Computed values

| crystal | space group | case | experimental value | functional | result |
|---|---|---|---|---|---|
| orthorhombic CaIrIn4 | Cmcm | - | - | r²SCAN | unscreened plasma energy of free electrons 4.61 eV; least unscreened plasma energy over polarisations 3.87 eV; lowest plasmon 12.12 eV; plasmonic quality −ε1/ε2 at 633 nm 0.30; sunlight absorbed by an opaque piece 34 %; daylight through a 10 nm film 24 % |
| monoclinic SrCa6Rh | C2/c | - | - | r²SCAN | formation energy -0.15 eV per atom |
| rock-salt BaPo | - | - | - | r2SCAN+rVV10 and r2SCAN | strongest Raman line efficiency 0 ×10⁻⁹ per cm per sr; total Raman efficiency 0 ×10⁻⁹ per cm per sr; mean electronic permittivity 6.10 |
| tetragonal CsPbBrCl2 | P4/mbm | - | CsPbBrCl2 (alloy, Pnma): band gap = 2.88 eV | r2SCAN+rVV10 | theoretical band gap 2.27 eV |
| I41md NbAs(001) on Fm-3m Cu(100), fit 2 | - | - | - | r2SCAN+rVV10 | shortest distance across 2.42 Å |
| WAlB MAB phase | - | - | - | Meep, on r2SCAN | contrast of the mask's dense lines 93.1 %; mask's difference in best focus between two pitches 5.9 nm |
| orthorhombic (H3O)Cl·5H2O | Pbcm | - | - | r2SCAN+rVV10 | energy above hull 2 meV/atom; cohesive energy 3.49 eV/atom; density 1.42 g/cm³ |
| (010)-oriented monoclinic SnZnO2 surface | Pm | 5.1 Å slab | - | vdW-DF2 | surface electron affinity 3.93 eV |